Computed values

S substituting for C at the Mo(110)/4H-SiC(0001) interface, 2D concentration of 1.22×10¹⁴ atoms per cm² by r2SCAN (remark: a lone dopant may differ; an idealized interface; this method failed its lab check on Si and Ge) => change in n-type Schottky barrier height (doped − undoped) -0.20 eV
Ba2OI2 (space group Ibam), n-type carriers by r2SCAN + spin-orbit coupling => Seebeck coefficient (1e+18 cm⁻³ doping, 900 K) -558 μV/K, Seebeck coefficient (1e+19 cm⁻³ doping, 900 K) -361 μV/K, Seebeck coefficient (1e+20 cm⁻³ doping, 900 K) -176 μV/K
V2B2O5 (space group Pna21) by r2SCAN+U => largest atomic magnetic moment 2.14 μB, Js 0.00 T, energetic preference for ferromagnetism over the lowest-lying alternative ordering -237 meV per magnetic atom
F-43m SiC(110) on Fd-3m Ca2Ta2O7(110) by r2SCAN+rVV10 => work of interfacial separation 1.29 J/m2, shortest film–substrate distance 1.67 Å, interface dipole 1.46 eV
MgZn2SeTe2 (space group P3m1), +1.2% strain applied along the [0001] axis by HSE06 => theoretical minimum direct band gap 1.502 eV
MgZnGe2As4 (space group I-4) by PET-OMat-S (machine-learned potential) => lowest zone-center optical phonon frequency (negative if imaginary) 67.10 cm-1
trirutile-type MgTa2O6 by HSE06 => theoretical band gap Eg 4.46 eV [measured: optical gap 4.28 eV (at an unstated temperature, from the absorption edge in transmission, on a single crystal)]
Cu2In2SiS6 (space group Cc), n-type carriers by HSE06 + spin-orbit coupling => Seebeck coefficient (1e+18 cm⁻³ doping, 600 K) -407 μV/K, Seebeck coefficient (1e+19 cm⁻³ doping, 600 K) -217 μV/K, Seebeck coefficient (1e+20 cm⁻³ doping, 600 K) -75 μV/K
CaGe2S3 (space group I4/mmm) by r2SCAN => harmonic mean of the directional hole effective masses 0.099 mₑ
YMg6Zn2 (space group P4/mmm) by r2SCAN => mean Y Bader volume 19.3 Å3, mean Mg Bader volume 16.3 Å3, mean Zn Bader volume 38.6 Å3
GaAs, Ga vacancy adjacent to Si on the As site by HSE06 (remark: Si_As–v_Ga can rearrange into a lower defect) => (2-/3-) triple acceptor level above the valence band 1.13 eV, (2-/3-) triple acceptor level below the conduction band 0.22 eV
Cu2GeTe2.267S0.733 (space group Imm2), substitutionally disordered alloy by r2SCAN+rVV10 => formation energy -0.14 eV atom⁻¹
LiZrPtAl (space group F-43m) by r2SCAN => D_calc 8.38 g/cm³, energy above the convex hull of competing phases -109 meV per atom, cohesive energy Ec 5.09 eV atom⁻¹
BaMg2Zn2Ge2 (space group R-3m) by r2SCAN => modulus of elasticity in shear 26.8 GPa, E 68.1 GPa, Poisson's ratio 0.27, D_calc 5.03 g/cm³, bulk modulus 49.3 GPa, Ranganathan–Ostoja-Starzewski anisotropy index 1.9
Ba6Ge2O (space group P21/c) by r2SCAN => modulus of elasticity in shear 12.0 GPa, E 30.6 GPa, Poisson's ratio 0.27, D_calc 4.80 g/cm³, bulk modulus 22.2 GPa, Ranganathan–Ostoja-Starzewski anisotropy index 0.37
AgZn3InS5 (space group P1) by DD-r2SCANH with spin-orbit coupling => energy by which the lowest direct gap exceeds the band gap with the DD-r2SCANH functional 0.00 eV
SrFeBi2O6 (space group R3) by PET-OMat-S (machine-learned potential) (remark: without LO-TO splitting) => highest Γ-point phonon frequency 496 cm-1
ScHfRuGa (space group P4mm) by r2SCAN => Ga 4s electron count per atom (filled states) 1.2, centroid of the occupied Ga 4s PDOS (EF = 0) -7.02 eV, Ga 4p electron count per atom (filled states) 2.4, centroid of the occupied Ga 4p PDOS (EF = 0) -2.94 eV
Bi3GaO6 (space group Cmc21) by r2SCAN => formation energy relative to the convex hull 58 meV per atom, cohesive energy Ec 4.11 eV atom⁻¹, D_calc 8.56 g/cm³, E_form (SOC) -1.292 eV atom⁻¹
K2Pt (111) (space group Fm-3m), 8.6-Å-thick slab by r2SCAN => surface ionization energy 2.85 eV
Ta2WMo2S10 (space group Cm), sheet, 2 layers by rVV10 => cleavage energy 0.51 J/m2
AlWO4 (space group C2/m) by r2SCAN+U (remark: Two compounds that might be among its lowest competing phases, W8O21 (from the Materials Project, space group Pbam, with 116 atoms in its primitive cell) and W25O73 (from the Materials Project, space group P2/c, with 196 atoms in its primitive cell), went uncalculated, so the energy above the hull may be too low) => formation energy relative to the convex hull 0.0 meV per atom
AlP (space group P42/mnm) by r2SCAN => formation energy relative to the convex hull 72 meV per atom, cohesive energy Ec 4.16 eV atom⁻¹, D_calc 2.24 g/cm³ [measured: AlP (cubic, F-43m): density 2.4 g/cm³ (300 K); AlP (zincblende, F-43m): cohesive energy 4.29 eV per atom]
InAl3Sb4 (space group Pmn21) by r2SCAN+rVV10 => D_calc 4.66 g/cm³, energy above the convex hull of competing phases 8 meV per atom, cohesive energy Ec 3.35 eV atom⁻¹
full-Heusler LiRh2Si by r2SCAN => mean Bader effective charge QB of Li 0.83 e, mean Bader effective charge QB of Rh -0.80 e, mean Bader effective charge QB of Si 0.77 e
YPdAg (space group Cmcm) by r2SCAN => electric field gradient Vzz at Y -2.14 ×10²¹ V/m², EFG asymmetry parameter η at the Y site 0.37, electric field gradient Vzz at Pd -7.25 ×10²¹ V/m², EFG asymmetry parameter η at the Pd site 0.07, Pd quadrupolar coupling magnitude 116 MHz, highest ν_NQR(Pd) 34.7 MHz
SrTa2O6 (space group Amm2) by r2SCAN => net magnetization 0.00 μ_B/atom
ordered In0.8Al0.2P (100) (space group I-4m2), 6.1-Å-thick slab by HSEsol => surface EA 4.59 eV
V8Ga2P (space group C2/m) by r2SCAN => nearest-neighbour spacing d(V–V) 2.43 Å, minimum vanadium–phosphorus bond distance d_min 2.45 Å, minimum vanadium–gallium bond distance d_min 2.53 Å
BaFeN2 (space group Cmce) by r2SCAN => net magnetization 0.00 μ_B/atom
cubic perovskite CsMgCl3 (space group Pm-3m) by DD-RSH-CAM => theoretical minimum direct band gap 7.483 eV [measured: CsMgCl3 (P63/mmc): band gap 8.5 eV]
MnSe2O5 (space group Pbcn), at a temperature of 300 K by r2SCAN+U => median phonon mean free path for heat conduction 14 nm, median vg (heat carriers) 2.0 km/s, median heat-carrier lifetime 7.1 ps